First-principles data

rock-salt SnSe (Fm-3m) was studied in GGA-PBEsol, where its atomic volume equals 26.3 Å³ per atom. When SnSe (Fm-3m) is measured, the volume is 27.27 Å³/atom (diffraction).
caesium auride oxide (#194) was studied in r²SCAN+rVV10, where its atomic volume equals 35.6 Å³ per atom. Experimentally, it has a volume of 37.49 Å³/atom (diffraction).
Within r²SCAN, trigonal barium silicide is found to have a ΔHf of -0.42 eV atom⁻¹. In experiments on BaSi2 (Pnma), the formation enthalpy is -36.6 kcal/mol (298 K).
chalcopyrite cadmium germanium diarsenide (#122) was studied in r²SCAN+rVV10, where its atomic volume equals 24.9 Å³ per atom.
TiNbCAs (#123) was studied in GGA-PBE, where its electronic density of states near the Fermi level (within about 0.2 eV) equals 0.570 states/eV per atom and its average vF equals 5.301 10⁵ m/s.
Within r²SCAN, the protactinium iron antimonide PaFeSb (#216) is found to have a crystal density of 10.63 g/cm³, an energy relative to the most stable decomposition products of 89 meV per atom and an E_coh of 4.85 eV atom⁻¹.
Within r²SCAN, Ni2ZnAl intermetallic (#123) is found to have a largest local moment of 0.21 μ_B, a μ_0M_s of 0.00 T, a magnitude of the spin polarization at the Fermi level of 0.0 % and an energy of the lowest non-ferromagnetic order relative to the ferromagnetic state of -0.6 meV per magnetic atom.
Cd2MgZnAs2I2 (#6) (2/2 superlattice) was studied in GGA-PBEsol, where its mean Zn NN distance equals 2.338 Å and its mean Mg NN distance equals 2.508 Å.
Within vdW-DF-C09, Al3PSb2 (P3m1) is found to have a theoretical direct band gap of 0.345 eV.
K (Im-3m) was studied in GGA-PBEsol, where its atomic volume equals 71.0 Å³ per atom. As measured, K (Im-3m) has a volume of 71.77 Å³/atom (66 K, diffraction).
Within r²SCAN+rVV10, PbSnTe2 (R-3m) is found to have a crystal density of 7.31 g/cm³, an energy relative to the most stable decomposition products of 5 meV per atom and an E_coh of 3.28 eV atom⁻¹.
the cesium potassium arsenide Cs3K3As2 (#156) was studied in GGA-PBE, where its crystal density equals 3.11 g/cm³, its energy relative to the most stable decomposition products equals 1 meV per atom, its E_coh equals 1.63 eV atom⁻¹ and its N(EF) equals 0.02 per eV per atom.
Within GGA-PBEsol, rubidium azide (#123) is found to have a single-crystal elastic constant C13 of 11.21 GPa, a single-crystal elastic constant C33 of 70.92 GPa, a single-crystal elastic constant C44 of 0.89 GPa and a Poisson's ratio from the Hill-averaged bulk and shear moduli of 0.375.
Within LDA, cubic tantalum monocarbide (under 5 GPa pressure) is found to have a single-crystal elastic constant C44 of 189.4 GPa, a Poisson's ratio from the Hill-averaged bulk and shear moduli of 0.236, a longitudinal acoustic velocity (polycrystalline average) of 6.860 km/s, a polycrystalline shear wave velocity of 4.035 km/s and a θD^el of 604.5 K. Experiment gives TaC (B1, Fm-3m) at ambient pressure a C44 of 153 GPa (single crystal, ultrasonics). Experiment gives TaC (Fm-3m) at ambient pressure a Poisson's ratio of 0.24 (experiment of Brown et al. 1966). Experiment gives TaC (NaCl type, Fm-3m) at ambient pressure a Debye temperature of 459 K (298 K, diffraction, X-ray Debye-Waller factors).
Within rev-vdW-DF2, a sheet of α-GeSe (Pnma) (1 layer) (remark: doubtful) is found to have a cleaving energy of 0.46 J m-2.
L21 YAg2In was studied in GGA-PBEsol, where its single-crystal elastic constant C44 equals 47.62 GPa, its Poisson's ratio from the Hill-averaged bulk and shear moduli equals 0.356, its longitudinal acoustic velocity (polycrystalline average) equals 3.864 km/s, its polycrystalline shear wave velocity equals 1.825 km/s and its θD^el equals 224.0 K.
the scandium molybdenum oxide Sc2MoO6 (#162) was studied in r²SCAN+rVV10 with independent particles and HSE06's gap, where its high-frequency dielectric constant ε∞ in the independent-particle approximation equals 6.16, its Abbe's number equals 9.9, its polarization anisotropy of the absorption onset equals 0.51 eV, its photovoltaic efficiency limit for an absorber thickness of 500 nm equals 4.2 % and its α at λ = 589 nm equals 0.00 per μm.
the lutetium aluminum carbide LuAlC (#63) was studied in r²SCAN+rVV10, where its magnetization M equals 0.00 μB per atom.
theophrastite (nickel dihydroxide) was studied in r²SCAN, where its largest local moment equals 1.68 μ_B, its μ_0M_s equals 0.00 T and its energy of the lowest non-ferromagnetic order relative to the ferromagnetic state equals -2 meV per magnetic atom. When Ni(OH)2 (P-3m1) is measured, the ordered moment is 2 μB (beta, brucite type, powder, for Ni, neutron diffraction).
Within GGA-PBEsol, the niobium molybdenum nitride Nb3MoN4 (#187) is found to have a single-crystal elastic constant C33 of 642.2 GPa, a single-crystal elastic constant C44 of 160.5 GPa, a Poisson's ratio from the Hill-averaged bulk and shear moduli of 0.276, a longitudinal acoustic velocity (polycrystalline average) of 8.262 km/s, a polycrystalline shear wave velocity of 4.596 km/s and a θD^el of 700.7 K.
Within HSE, the silver cadmium gallium sulfide AgCd2GaS4 (#31) is found to have a theoretical minimum direct band gap of 2.22 eV. In experiments on it, the band gap is 2.28 eV (single crystal, 297 K, optical absorption edge).
Within SevenNet-0 (machine-learned potential), trigonal yttrium oxide fluoride (under 10 GPa pressure) is found to have an atomic volume of 12.6 Å³ per atom. Experiment gives YOF (R-3m) at ambient pressure a volume of 13.10 Å³/atom (diffraction).
MgIn2Te3 (Cmcm) was studied in r²SCAN+rVV10, where its crystal density equals 5.59 g/cm³, its energy relative to the most stable decomposition products equals 115 meV per atom and its E_coh equals 2.96 eV atom⁻¹.
Within G0W0@r²SCAN (with r²SCAN's spin-orbit coupling added), AlSiTe3 (R-3) is found to have a theoretical direct bandgap Eg,dir (G0W0 with SOC) of 2.13 eV and a theoretical energy of the minimum direct gap above Eg in G₀W₀ with SO coupling of 0.13 eV.
Ba2NbVO6 (I4/mmm) was studied in r²SCAN+U, where its crystal density equals 6.43 g/cm³.
the protactinium rhodium phosphide PaRhP (#187) was studied in r²SCAN, where its crystal density equals 11.15 g/cm³, its energy relative to the most stable decomposition products equals -76 meV per atom, its E_coh equals 6.33 eV atom⁻¹ and its N(EF) equals 0.73 per eV per atom.
the rhenium technetium silicide Re2TcSi2 (#139) was studied in r²SCAN with the coupling to phonons, where its γ (r2SCAN) equals 4.30 mJ/(mol K²).
AlB2-type vanadium diboride (under 5 GPa pressure) was studied in GGA-PBEsol, where its single-crystal elastic constant C13 equals 149.2 GPa, its single-crystal elastic constant C33 equals 540.1 GPa, its single-crystal elastic constant C44 equals 257.5 GPa, its Poisson's ratio from the Hill-averaged bulk and shear moduli equals 0.172, its longitudinal acoustic velocity (polycrystalline average) equals 11.27 km/s and its polycrystalline shear wave velocity equals 7.090 km/s.
Within GGA-PBE, HfTaMo2 intermetallic (#225) is found to have a crystal density of 13.06 g/cm³, an energy relative to the most stable decomposition products of 57 meV per atom, an E_coh of 6.86 eV atom⁻¹ and a N(EF) of 1.21 per eV per atom.
the yttrium ruthenium silicide YRu2Si2 (#139) was studied in WC, where its electronic density of states near the Fermi level (within about 0.4 eV) equals 0.503 states/eV per atom.
H|Si1Ge1|F at +1% strain with 18×10¹² holes per cm² was studied in LDA (charged gate), where its applied gate bias equals -1.52 V and its CET equals 1.75 nm.
LaBi2O4I (#99) was studied in r²SCAN+rVV10, where its crystal density equals 7.88 g/cm³, its energy relative to the most stable decomposition products equals 134 meV per atom and its E_coh equals 4.75 eV atom⁻¹.